First-principles data

When KTeO$_{3}$ (Fm$\bar{3}$m) is calculated with HSE06, the calculated smallest direct band-gap energy E$_{g}$,dir is 2.06 eV.

We ran PBEsol on PdCuBe$_{2}$ (Fm$\bar{3}$m) and found that its logarithmic average phonon frequency ω$_{log}$ is 18.7 meV, its London penetration depth λ$_{L}$ in the clean limit is 27 nm, its ξ$_{0}$ (clean limit) is 1065 nm and its λ$_{ep}$⟨(ħω)²⟩ is 407 meV².

We ran r2SCAN on Cs$_{2}$U$_{2}$O$_{7}$ (C2/m) and found that its density is 6.48 g/cc, its formation energy ΔE$_{cp}$ relative to the most competing phases is 7 meV per atom and its cohesive energy (E$_{coh}$) is 5.96 eV/atom.

When CdIn2Se4 (I-42m) is calculated with B3LYP, the calculated minimum direct band gap is 1.815 eV. Experimentally, CdIn2Se4 (P-42m) has a smallest direct gap of 1.72 eV (photocurrent spectral response in a photoelectrochemical cell).

We ran r2SCAN+rVV10 on KBe$_{2}$(BO$_{3}$)F$_{2}$ (R32) and found that its net magnetization is 0.00 μB per atom.

When ZnSO$_{4}$ (I$\bar{4}$) is calculated with r2SCAN+rVV10, the atomic volume is 14.2 Å³ per atom. In the lab, ZnSO4 (Pnma) shows a volume of 11.48 Å³/atom (diffraction).

We ran r2SCAN on Tl$_{3}$PbSe$_{4}$ (Pm$\bar{3}$m) and found that its atomic volume is 27.9 Å³ per atom.

When CuAuGa$_{8}$ (Cmmm) is calculated with r2SCAN, for the best-conducting or the mean polarisation, the energy of the first plasmon for the polarisation of highest conductivity or averaged over polarisations is 14.05 eV.